Simulation summary

Calculations on scheelite-type lead tungstate (I41/a, tetragonal) with B3LYP yield a calculated least direct gap of 5.14 eV. In the lab, it shows an optical gap of 4.2 eV (room-temperature reflectance maximum).
Calculations on tetragonal Ti2WGa (P4/mmm, tetragonal) with Eliashberg theory (on r2SCAN's linear response, with PBEsol's spin-orbit correction) yield a Sommerfeld coefficient γ in r2SCAN, with any correction for spin-orbit coupling of 7.44 mJ/(mol K²), a superconducting temperature by anisotropic Eliashberg theory in r2SCAN, with any correction for spin-orbit coupling of 0.4 K, an electron-phonon coupling λ in r2SCAN, with any correction for spin-orbit coupling of 0.39, a superconducting temperature by isotropic Eliashberg theory in r2SCAN, with any correction for spin-orbit coupling of 0.3 K, a London penetration depth without defects in r2SCAN, with any correction for spin-orbit coupling of 56 nm and a coherence length without defects in r2SCAN, with any correction for spin-orbit coupling of 1598 nm.